Computed values

compound	symmetry	functional	high-frequency dielectric constant ε_∞ (r2SCAN)	experiment
CuBe₂GaS₄	I-42m	r2SCAN	5.99	-
M'-type LuTaO₄	-	r2SCAN	4.40	electronic permittivity 4.18 (M'-type fergusonite, P2/a, ceramic, 300 K, infrared reflectivity fit)
TiW₂O₈	P2/c	r2SCAN	5.53	-
ordered Sr₀.₂₅Ca₀.₇₅O	R-3m	r2SCAN	3.54	-